formula & symmetry & case & observed & theory & remark & result \\
\hline
Pr₂(HPO₃)₃·H₂O & P2₁/c & point defect V_O, 4e (0.34, 0.12, 0.8), μ_i from equilibrium with the host's decomposition phases & - & r2SCAN with HSE06 band edges & further charges may be stable & formation energy with Fermi level in mid gap 0.36 eV \\
Ba₂In₂O₅ & Ima2 & - & volume 16.97 Å³/atom (diffraction) & r2SCANh & - & volume 16.9 Å³/atom \\
tetragonal ZnSnAs₂ (101) deposited on monoclinic AlWO₄ (201̄) & - & - & - & r2SCAN+rVV10 & - & work of separation 0.526 J/m²; shortest distance across 2.04 Å; interface dipole -0.903 eV \\
C₈H₁₀Cd₂N₄O₁₀S & P1̄ & - & - & r2SCAN+rVV10 & - & formation energy -0.75 eV/atom \\
ThSi2-type YSi2 & I41/amd & +1% biaxial strain in the (110) plane, other dimensions held & unstrained YSi2 (phase not stated): band gap 0 eV (metallic, no gap) & DFT-HSE06 & - & computed band gap 0.00 eV \\
BaGeF & R-3m & - & - & DFT-r2SCAN & - & quadrupole coupling size (Ge) 42.8 MHz; highest NQR line (Ge) 7.14 MHz; field gradient Vzz (F) -0.28 ×10²¹ V/m²; field gradient's asymmetry (F) 0.00 \\
MnNiRh6 & P4/mmm & - & - & r2SCAN with spin–orbit coupling & - & orbital moments (spins along c, Ni) 0.055 μB; orbital moments (spins along a, Ni) 0.057 μB \\
monolayer ZrS2 on Mo(100) & - & - & - & r2SCAN+rVV10 & the sheet didn't stay whole & unrelaxed work of separation 3.153 J/m²; spacing 1.495 Å; work function of the contact 3.920 eV; change of vacuum level on adding the sheet 1.387 eV \\